- Rb2SbCl6 (Fm-3m): r2SCAN+rVV10 density 3.31 g/cm³, energy above competing phases -10 meV/atom, cohesive energy 3.02 eV/atom, states at Fermi level 0.39 per eV per atom
- BeCO3 (P4122): DD-r2SCANH calculated band gap 10.98 eV
- KV<sub>2</sub>Br<sub>6</sub> (R3): r2SCAN+U energy of formation -1.19 eV/atom
- CeIrSi<sub>2</sub> (Cmcm): DFT-PBE density 8.69 g/cm³, energy above competing phases 5 meV/atom, cohesive energy 6.14 eV/atom, states at Fermi level 0.98 per eV per atom
- BeSnF<sub>4</sub> (P2<sub>1</sub>/m): rev-vdW-DF2 volume 14.5 Å³/atom
- Zr<sub>2</sub>Fe (I4/mcm): DFT-PBE net moment 0.00 μB/atom
- HgGa<sub>2</sub>SeS<sub>3</sub> (P2): optB86b-vdW density 5.22 g/cm³, energy above competing phases 3 meV/atom
- MnO (Cmc2<sub>1</sub>), transition: Néel: PBE force theorem, Monte Carlo Néel temperature by the force theorem 533 K; vs experiment: MnO (Fm-3m): Néel temperature 122 K (susceptibility maximum)
- LiFe<sub>2</sub>P<sub>2</sub> (P4mm): DFT-r2SCAN volume 17.0 Å³/atom
- PaSi (Cmcm): DFT-r2SCAN net moment 0.00 μB/atom
- wurtzite LiF (P63mc), -1% biaxial strain in the (11-20) plane: DFT-PBEsol lowest optical phonon at the zone centre (negative if imaginary) 146.5 cm⁻¹, mean electronic relative permittivity 1.908; vs experiment: unstrained LiF (Fm-3m): electronic permittivity 1.9 (table mostly at 300 K)
- TiSi3S8 (P-4): vdW-DF-cx density 2.43 g/cm³, energy above competing phases 101 meV/atom
- LiHo(CN<sub>2</sub>)<sub>2</sub> (C2/m): r2SCAN+rVV10 volume 12.4 Å³/atom
- LiOsWO<sub>6</sub> (P4<sub>2</sub>nm): DFT-r2SCAN lead of parallel spins over the best other order -138 meV per magnetic atom
- F|Ge1Si1|H at −1% strain with 15×10¹² holes per cm²: VASP (PBE, rigid bands) Stark shift of the gap 73 meV
- BaCu<sub>2</sub>Se<sub>2</sub> (I4/mmm): DFT-PBEsol volume 20.7 Å³/atom; vs experiment: volume 21.52 Å³/atom (diffraction)
- LiZnP (F-43m): TASK calculated excess of the least direct gap over the band gap in TASK 0.84 eV
- Li<sub>2</sub>AgIn (F-43m): DFT (LDA) volume 16.3 Å³/atom; vs experiment: volume 17.74 Å³/atom (diffraction)
- VNiSb (F-43m): r2SCAN+rVV10 density 7.70 g/cm³, energy above competing phases 55 meV/atom, cohesive energy 4.44 eV/atom, states at Fermi level 0.57 per eV per atom
- PdFe2 (I4/mmm): RPBE density of states within about 0.4 eV of the Fermi level 0.866 states/eV per atom, spin polarisation near the Fermi level -64.88 %, largest spin moment on one atom 2.874 μB
- ZnSiN2 (R-3m): SevenNet-l3i5 (machine-learned potential) lowest optical phonon at the zone centre (negative if imaginary) -57.77 cm⁻¹
- Li2MgBr4 (I-42m): DFT-HSE06 calculated band gap 5.80 eV
- Li<sub>3</sub>YScSi<sub>3</sub> (P4/nmm): DFT-PBE volume 17.8 Å³/atom
- low cristobalite (SiO<sub>2</sub>): DFT-PBEsol lattice constant a 5.046 Å, lattice constant c 7.036 Å, density 2.228 g/cm³, mean distance to the nearest neighbour 1.620 Å; vs experiment: a = 4.97, c = 6.94 Å (low-cristobalite), density 2.26 g/cm³ (cristobalite, X-ray density, phase in fly ash sintered at 1200 C, X-ray diffraction)